Calculated properties

[GW (G0W0 from PBE)] WMoS₄ in P6̄m2, no. 187, +1% biaxial strain in the (0001) plane: calculated bandgap energy = 1.2 eV [experiment: unstrained WMoS4 (alloy, P63/mmc): band gap = 1.4 eV (photoluminescence at ambient conditions)]